First-principles data

r2SCAN+D3(BJ) run on C7H5Br2NO2 (P-1), -2% uniaxial strain parallel to [001] finished: lattice parameter a = 4.369 Å, lattice parameter b = 8.681 Å, unit cell dimension c = 11.46 Å, mass density = 2.402 g/cm^3, average nearest-neighbor distance ⟨d_NN⟩ = 1.238 Å, shortest bond length from H to its first coordination sphere = 0.978 Å [experimental value: C7H5Br2NO2 (P-1): a = 4.259, b = 8.674, c = 12.083 Å (single crystal, 293 K, single-crystal X-ray diffraction, on the paper's own axes)]
r2SCAN+rVV10 run on Rb3InBi2 (Ibam) finished: magnetic moment = 0.0 μ_B/atom
DFT (PBEsol) run on MnP-type molybdenum monoarsenide, +2% biaxial strain parallel to (001) finished: mean density of states in a window of roughly ±0.2 eV centred on E_F = 0.597 states/eV per atom, strain energy E_s = 9.978 meV per atom, mean in-plane stress (negative in compression) = 4.685 GPa
r2SCAN+rVV10 with HSE06 band edges run on Cmce LaOS(110) on P4/nmm LaOF(101) finished: barrier height for holes going from LaOS to LaOF = 2.96 eV, barrier height for electrons going from LaOF to LaOS = -0.918 eV